* NiAg$_3$ (P-6m2): DFT-r2SCAN calculated E$_g$ 0.00 eV
* TlF (F-43m): HSE06@PBE calculated E$_g$^dir 4.264 eV
* TiNbC$_2$ (P4/mmm), under 4.5 GPa: revPBE density of states within about 0.2 eV of the Fermi energy 0.322 states/eV per atom, average Fermi velocity 6.255 10⁵ m/s
* ordered Mg$_2$Sn$_{0.5}$Si$_{0.5}$ (P4/mmm): DFT-PBEsol atomic volume 23.2 Å3/atom
* L21 ScNi$_2$Al: DFT-PBEsol bulk modulus K 144 GPa
* ZrV$_2$O$_6$Br$_2$ (P-3m1): PBEsol, on the structure from r²SCAN, of the electrons alone n$_{PBEsol}$ 2.140, birefringence Δn calculated with PBEsol 0.050
* W$_2$Re (Fmmm): DFT (LDA) a 3.108 angstrom, b 4.413 angstrom, c-axis length 13.19 angstrom, crystallographic density D$_x$ 20.33 g/cc, average distance from each atom to its closest neighbor 2.682 angstrom, shortest interatomic distance 2.682 angstrom
* B3Al2Sb5 (I-4m2), +1% biaxial strain in the (001) plane: r²SCAN0 calculated E$_g$ 1.40 eV
* CuAlBr$_4$ (P-42c): DFT-HSE06 calculated E$_g$ 3.95 eV [experiment: optical gap = 4.39 eV (powder, diffuse reflectance onset)]
* Y$_3$FeO$_6$ (Amm2): DFT-HSE06 calculated E$_g$ 4.01 eV
* MgGeP2 (R-3m): DFT-r2SCAN formation energy -0.10 eV atom⁻¹
* ZnSc$_2$Se$_4$ (Fd-3m), compare: mixture: DFT-PBEsol volume calculated with the PBEsol functional 23.11 Å3/atom, energy of formation ΔE$_f$ (GGA-PBEsol) -1.404 eV atom⁻¹